Reported measurements

compound, source, cell volume V [Å³]
"Sr3Al2Si2 (Immm, Z = 2, diffraction)", measured, 373
"Fe2Ca3(SiO4)3 (andradite (garnet, S1_4), Ia-3d, 160 atoms per cell)", measured, 1740
"Na2MgAlF7 (I212121, 44 atoms per cell, 133 K, diffraction)", measured, 513
"BaFe2As2 (tetragonal ThCr2Si2-type, I4/mmm, Z = 2, 175 K, neutron powder diffraction)", measured, 203
"Cs3Cu2Cl5 (Pnma, 40 atoms per cell, diffraction)", measured, 1270
"RhSbS (pyrite type, P213, Z = 4, 298 K, ordered)", measured, 219
"Hg2Co2F6S (pyrochlore, Fd-3m, Z = 8)", measured, 1260
"Mn8Cl3O10 (I4/mmm, Z = 4, diffraction)", measured, 1120
"Cr3Ge (cubic, Pm-3n, Z = 2)", measured, 98
"YRh3B (Pm-3m, 5 atoms per cell, 300 K, powder X-ray diffraction)", measured, 72
"Li3CaMnN3 (R-3, hexagonal axes, 48 atoms per cell, single crystal, 295 K, single-crystal X-ray diffraction)", measured, 530
"ZrTiF6 (Fm-3m, Z = 4, diffraction)", measured, 553
"MgB2 (P6/mmm, 3 atoms per cell, polycrystal, 298 K, sintered 660 C 48 h, XRD Rietveld refinement)", measured, 29
"EuSe (NaCl type, Fm-3m, Z = 4)", measured, 238
"Dy2Fe3Si5 (Sc2Fe3Si5 type, P4/mnc, Z = 4)", measured, 594
"Na3Al(SO4)3 (R-3, hexagonal axes, Z = 6, powder X-ray diffraction)", measured, 1380